At the DFT-r2SCAN level, D022 VPd3 in I4/mmm (at 600 K) (remark: metallic, and in good metals electrons carry most of the heat; the lattice part leaves out scattering by electrons, so may be too high) shows a lattice thermal conductivity of 3.2 W/(m K), an isotopically pure lattice thermal conductivity of 3.2 W/(m K), a lattice thermal conductivity in 100 nm grains of 2.8 W/(m K), a lattice thermal diffusivity of 1.1 mm²/s, an isochoric heat capacity of 2.82 MJ/(m³ K) and a heat capacity weighted anharmonic linewidth percent of frequency of 2.8. At the DFT-r2SCAN level, monoclinic VCoNaSe3 in P21/m shows a plasma frequency of 1.28 eV, a rms Fermi velocity of 2.19 ×10⁵ m/s, a resistivity times mean free path of 79.7 ×10⁻¹⁶ Ω m², a lowest plasma frequency of 0.33 eV, a highest plasma frequency of 1.82 eV and a resistivity times mean free path along best axis of 41.4 ×10⁻¹⁶ Ω m². According to r²SCAN+rVV10, orthorhombic ScCuBaTeSe2 in Cmcm has an energy of formation of -1.58 eV/atom. At the r²SCAN+rVV10 level, Fm-3m HfB12(100) on Pna21 ZnSiN2(010) shows a shortest distance across of 1.47 Å and an interface dipole of 0.29 eV. According to r²SCAN+rVV10, CrB6H16 in P-1 has a mean electron mass of 4.20 m_e. At the Kwant, on bands from HSE06 with spin-orbit coupling level, chalcopyrite ZnSiAs2 in I-42d shows a peak forward tunnelling current of -4.1 log₁₀ of A/cm², a tunnelling resistance at zero bias of 2.4 log₁₀ of Ω cm² and a tunnelling current at a reverse bias of 0.3 V of 0.13 log₁₀ of A/cm². According to HSE06+D3, monoclinic TiZr2S3Se3 in Cm has a lattice constant a of 18.86 Å, a lattice constant b of 3.633 Å, a lattice constant c of 6.165 Å, a density of 4.431 g/cm³, a mean distance to the nearest neighbour of 2.517 Å and a β of the conventional cell of 90.50 °. According to HSE06 + SOC, holes in Cu2MgS2 in P-3m1 has a Seebeck coefficient at 300 K (doping 1e+18 per cm³) of 582 μV/K, a Seebeck coefficient at 300 K (doping 1e+19 per cm³) of 383 μV/K, a Seebeck coefficient at 300 K (doping 1e+20 per cm³) of 188 μV/K and a Seebeck coefficient at 300 K (doping 1e+21 per cm³) of 56 μV/K. At the PET-OMat-S (machine-learned potential) level, the (100) CuAl2-type FeGe2 surface (film 5.8 angstroms in thickness) shows a surface energy of 1.10 J/m2. According to HSE06 with spin-orbit coupling, rhombohedral Ga3O7As in R3m has a spin splitting at the conduction edge in HSE06 of 0.000 meV, a band gap with spin-orbit coupling in HSE06 of 4.67 eV, a spin splitting at the valence edge in HSE06 of 0.000 meV, a linear coefficient of the valence edge's spin splitting in HSE06 of 0.0064 eV Å, a linear coefficient of the conduction edge's spin splitting in HSE06 of 0.01 eV Å and an excess of the least direct gap over the band gap with spin-orbit coupling in HSE06 of 0.07 eV. According to DFT-r2SCAN, orthorhombic AlLaO3 in Cmcm (300 K) has a median free path (heat carriers) of 43 nm, a median speed (heat carriers) of 3.1 km/s and a median lifetime (heat carriers) of 11 ps. According to DFT-r2SCAN, monoclinic Cu2Sr2TeO6Br2 in P21/c has an energy above hull of 0.0 meV/atom, a cohesive energy of 4.27 eV/atom, a density of 4.93 g/cm³ and a formation energy with spin-orbit coupling of -1.702 eV/atom. According to r²SCAN+U, CoGaRhO4 in P4122 has a distance to the next valence band of its spin of 0.01 eV. Measurements on Ba2ZrO4 (I4/mmm) find a volume of 17.16 Å³/atom (diffraction). According to WC, Ruddlesden-Popper Ba2ZrO4 in I4/mmm has a volume of 16.7 Å³/atom. According to r²SCAN+U, monoclinic TcMnO4Br in C2/m has a calculated band gap of 1.46 eV. At the DFT-r2SCAN level, trigonal Co3FeTi2 in P-3m1 shows a states at the Fermi level per eV per atom of its element (Ti 3d) of 0.69, a states at the Fermi level per eV per atom of its element (Fe 3d) of 0.30 and a states at the Fermi level per eV per atom of its element (Co 3d) of 0.18. According to HSE06 + SOC, p-type conduction in hexagonal Mo3KSe3 in P63/m has a highest power factor over relaxation time (600 K) of 1.2 ×10¹⁰ W/(m K² s) and a highest power factor over relaxation time (900 K) of 0.21 ×10¹⁰ W/(m K² s). At the DFT-HSE06 level, monoclinic WLuCa2O6 in C2/m shows a calculated least direct gap of 1.55 eV. At the r²SCAN+rVV10 level, monoclinic AuLaSrSe3 in P21/m shows an electron density of states mass of 0.32 m_e, an effective density of conduction states at 300 K of 4.5e+18 per cm³, a distance to the next conduction band of 0.81 eV, a hole mass of 0.49 m_e, a hole density of states mass of 0.96 m_e and an effective density of valence states at 300 K of 2.3e+19 per cm³. At the DFT-r2SCAN level, tetragonal Ru4FeHf5 in P4/mmm shows a shear modulus of 104 GPa, a Young's modulus of 265 GPa, a Poisson ratio of 0.28, a density of 13.5 g/cm³, a hydrostatic bulk modulus of 199 GPa and a universal anisotropy index of 0.38. According to r²SCAN with HSE06 band edges, a Ga-site vacancy (V_Ga) in alpha-GaAgO2 (Δμ from equilibrium with the host's decomposition products) has a formation energy with Fermi level at valence band top (charge +1) of 5.97 eV, a formation energy with Fermi level at valence band top (charge -2) of 6.86 eV and a formation energy with Fermi level at valence band top (charge -3) of 7.91 eV. According to r²SCAN+rVV10, rhombohedral Mo2CrSe2S4 in R3m (300 K) has a lattice thermal conductivity of 48 W/(m K), an isotopically pure lattice thermal conductivity of 56 W/(m K), a lattice thermal conductivity in 100 nm grains of 21 W/(m K), a lattice thermal diffusivity of 25 mm²/s, an isochoric heat capacity of 1.92 MJ/(m³ K) and a heat capacity weighted anharmonic linewidth percent of frequency of 0.34. Measurements on SO2 (Aea2) find a refractive index of 1.48 (film, at 670 nm, 85 K, two-angle laser interferometry). According to r²SCAN+D3(BJ), orthorhombic SO2 in Aea2 has an onset of strong absorption (10 per μm) of 3.821 eV, a reflectance at 589 nm of 7.918 %, a refractive index at 589 nm of 1.783, an extinction coefficient at 589 nm of 0.000, a refractive index at 193 nm of 1.198 and an extinction coefficient at 193 nm of 0.058. According to DFT-r2SCAN, Li4GaIrO6 in C2 has a sizes of spin moments (with spin-orbit coupling, Ir) of 0.74 μB and a sizes of spin moments (with spin-orbit coupling, O) of 0.10 μB.